DFT results

With HSE06, we obtain for Li2O7Si3 (No. 39) a calculated band gap of 7.25 eV.

When HfZn2 (Fd-3m) is measured, the volume is 16.34 Å³/atom (diffraction). With r²SCAN, we obtain for C15 HfZn2 (No. 227) a cell volume per atom of 16.1 Å^3/atom.

Experiment gives unstrained LaTe (NaCl type, Fm-3m) a resistivity of 50 μΩ cm. Calculations on the lanthanum telluride LaTe (No. 225) (lattice fixed to that of InTe) with r²SCAN yield an intrinsic resistivity at 300 K of 18.8 uOhm cm.

Calculations on elpasolite (AlF6K2Na) with HSE06 yield a calculated minimum direct band gap of 9.419 eV.

With r²SCAN, we obtain for the lithium aluminum gallium telluride Li2AlGaTe4 (No. 82) a hole conductivity effective mass (directional harmonic mean) of 0.416 m_0.

Calculations on tetragonal C2La (No. 139) (-1.2% equibiaxial strain in (001)) with r²SCAN+SOC yield a density of states N(E) averaged over approximately E_F ± 0.2 eV of 0.322 states/eV per atom, an average band velocity magnitude at E_F of 7.581 10⁵ m/s, a ΔE vs. the undeformed cell of 3.518 meV/atom and an average of the two in-plane principal stresses (tension taken as positive) of -2.797 GPa.

Calculations on the sodium strontium lead oxide Na2Sr2PbO5 (No. 12) with r²SCAN yield a heat of formation of -2.04 eV atom⁻¹.

With r²SCAN, we obtain for Ba6Au2Pb (Immm) a net magnetization of 0.00 Bohr magnetons per atom.

With PBEsol, we obtain for a 2D sheet of tungsten molybdenum oxide WMoO6 (biaxial in-plane strain ε = +1.6%) a calculated band gap of 0.00 eV.

Calculations on LaNaNiO6Ru (No. 7) with r²SCAN+U yield a cell volume per atom of 11.6 Å^3/atom.

Calculations on the lithium niobium silicide LiNbSi2 (No. 139) with r²SCAN yield a cell volume per atom of 13.7 Å^3/atom.

With optB88-vdW, we obtain for a sheet of TiSnS2Se2 (Pm) (2 layers) (remark: doubtful: it includes the strain energy of another functional's geometry) a cleaving energy of 0.31 J/m2.

In the lab, PbTe (Fm-3m) at ambient pressure shows a band gap of 0.31 eV (direct). Calculations on rock-salt PbTe (Fm-3m) (at 1 GPa) with HSE06 yield a calculated band gap of 1.04 eV.

With PET-OMAD-S (machine-learned potential), we obtain for the hafnium niobium carbide HfNbC2 (No. 141) a cell volume per atom of 11.6 Å^3/atom.

With r²SCAN, for the best-conducting or the mean polarisation, we obtain for intermetallic PdGa2Al3 (No. 108) an energy of the lowest-lying plasmon mode for the most conducting or the mean polarization of 15.83 eV.

Calculations on intermetallic Zr3Cd (No. 221) with r²SCAN yield a net magnetization of 0.00 Bohr magnetons per atom.

Calculations on FeNi2O6Sb (No. 146) with HSE06 yield a calculated band gap of 3.29 eV.

With the Bethe-Salpeter equation (on r²SCAN's bands), we obtain for wolframite-type MgO4W (No. 13) a S_1 exciton binding energy (BSE) of 1.220 eV, an energy offset ΔE of the lowest optically bright exciton from the lowest singlet state of 154 meV, a total oscillator strength f_tot of the first bright exciton of 1.18 per nm³ and a singlet–triplet energy gap ΔE_ST of 285.5 meV.

With r²SCAN+rVV10, we obtain for PdBi2 (I4/mmm) a net magnetization of 0.00 Bohr magnetons per atom.

Calculations on TaH2 (Fm-3m) with PBEsol with the coupling to phonons yield a γ of 4.11 mJ/(mol K²).

With PBE, we obtain for intermetallic CsCu4Au6 (No. 123) a calculated band gap of 0.00 eV.

With LDA, we obtain for AlB2N2P (P3m1) a cell volume per atom of 9.3 Å^3/atom.

Calculations on a 2D sheet of SSbScTe2 (No. 8) (1L) with PBE+D3(BJ) yield a cleaving energy of 0.42 J/m2.

Measurements on unstrained OSr (NaCl type, Fm-3m) find a smallest direct gap of 5.79 eV (single crystal, 2 K, direct gap at X point). Calculations on rock-salt OSr (-2% equibiaxial strain in (001)) with GW (G0W0@PBE) yield a calculated minimum direct band gap of 4.903 eV.